Simulation summary

compound, space group, case, theory, remark, result, expt.
Pt2P, I4/mmm, -, PBE, -, V/N 16 Å3/atom, -
tetragonal Sn2ZnLu, "P4/nmm, tetragonal", -, r²SCAN, -, K_0 70 GPa, -
rhombohedral Ti2B2C, "R-3m, rhombohedral", -, PBE, -, heat of formation -1.0 eV per atom, -
Os, P63/mmc, at 3 GPa, PET-OMAD-S (machine-learned potential), -, V/N 14 Å3/atom, Os (P63/mmc) at ambient pressure: volume 13.98 Å³/atom (diffraction)
YbPtF6, R-3, -, r²SCAN, -, density ρ 6.61 g/cc; energy relative to competing phases 126 meV/atom; atomisation energy per atom 4.28 eV per atom, -
orthorhombic Co2CaO4, "Pnma, orthorhombic", -0.5% uniaxial strain along [100], HSE06, -, computed lowest direct band-gap energy E_dir 3.489 eV, -
S6Cl2, C2, -, r2SCAN+D4, -, density ρ 1.92 g/cc; energy relative to competing phases 53 meV/atom, -
hexagonal VN, "P63/mmc, hexagonal", "(10-10) slab, 9.5 Å film", RPBE, -, workfunction 3.9 eV, VN (Fm-3m): work function 2.75 eV (thermionic emission)
tetragonal WTa2H2, "I4/mmm, tetragonal", -, r²SCAN, -, V/N 11 Å3/atom, -
monoclinic LiI3, "C2, monoclinic", -, r2SCAN+D4, -, density ρ 4.18 g/cc, -
ilmenite NaSbO3, -, -, r2SCAN+rVV10, -, density ρ 5.01 g/cc; energy relative to competing phases -75 meV/atom; atomisation energy per atom 4.33 eV per atom, "density 4.8 g/cm³ (powder, commercial grade, about 95% pure)"
Nb3Sb, Pm-3n, -, LAK, doubtful, density of states N(E) averaged over approximately E_F ± 0.2 eV 0.408 states/eV per atom, -
tetragonal CuYOSe, "P4/nmm, tetragonal", -, r2SCAN+rVV10, -, wavenumber of the softest optical phonon 62 cm^-1; max. Gamma-point phonon frequency (incl. LO/TO splitting) 586 cm^-1; total bandwidth of hyperbolic dispersion 260 cm^-1, -
tetragonal Ta2NbC3, "I4/mmm, tetragonal", -, r²SCAN, -, heat of formation -0.7 eV per atom, -
tetragonal Sc2Ba3O6, "I4/mmm, tetragonal", -, r²SCAN, -, static relative permittivity 18, -
orthorhombic PtNi2O4, "Cmmm, orthorhombic", -, r2SCAN+U, -, frozen-geometry energy gain of ferromagnetic over antiparallel order -85.9 meV per magnetic atom; Δ(E_AFM − E_FM) per +1% volumetric strain 3.13 meV per magnetic atom; relative volume excess of the ferromagnetic state over the antiparallel spin state 0.93 %; moment magnitude with parallel spin alignment relative to that with antiparallel alignment 1.03; relative decrease in the AFM stabilization energy for a 1% volume expansion 3.6 %; energy difference E_FM − E_AFM at the same geometry 86 meV per magnetic atom, -
TlSe-type In0.5Ga0.5Te, "I4/mcm, tetragonal", -, r2SCAN+rVV10, -, density ρ 6.12 g/cc; energy relative to competing phases 79 meV/atom; atomisation energy per atom 3.02 eV per atom; DOS at the Fermi level 0.05 per eV per atom, -
tetragonal IrSr2H4, "I4/mmm, tetragonal", -, r²SCAN, -, lowest principal value of ρ_e-ph at 300 K from the r2SCAN functional 19.26 μΩ cm; r2SCAN electrical resistivity anisotropy ratio (max/min) 2.63; r2SCAN electron-phonon resistivity at 77 K in the Ziman approximation 3.38 μΩ cm; phonon-limited (1/ρ)(dρ/dT) at T = 300 K from r2SCAN 0.435 % per K; Drude relaxation time at 300 K (r2SCAN) 23.9 fs; Drude plasma frequency calculated with r2SCAN 2.90 eV, -
triclinic TaCaO2N, "P-1, triclinic", -, HSE06, -, computed direct band gap 4.70 eV; density ρ 6.74 g/cc; energy relative to competing phases 27 meV/atom, "TaCaO2N (Pnma): optical gap 2.4 eV (powder, diffuse reflectance onset)"
CsRb2TlSe2, P21/m, -, r2SCAN+rVV10, -, density ρ 5.04 g/cc; atomisation energy per atom 2.79 eV per atom, -
cubic PtZrGe, "F-43m, cubic", "(110) slab, 8.7 Å film", HSE06, -, computed E_gap 0.3 eV, -
Rb2Mo3As3, P-6m2, -, r2SCAN+rVV10, -, charge-current spin polarization P_j (majority spin positive) 0.0 %; rms Fermi velocity 2.78 10⁵ m/s; minimum directional plasma frequency 0.66 eV; resistivity–mean free path product 63.9 10⁻¹⁶ Ω m²; ρλ along the best axis 27.2 10⁻¹⁶ Ω m²; worst-axis ρλ product 195.1 10⁻¹⁶ Ω m², -
trigonal ordered Cd0.5Zn0.5S, "P3m1, trigonal", "+1.5% uniaxial strain along [1-100], other dimensions held", PBE, doubtful, mean electronic dielectric constant ε_∞ 6.051; long-wavelength index of refraction (isotropic average) 2.460, -
10 µm thick 3C-BP layer doped at 7 × 10¹⁵ cm⁻³, -, -, VASP (PBE), an upper limit, log₁₀ J_tun at breakdown -20 A/cm², -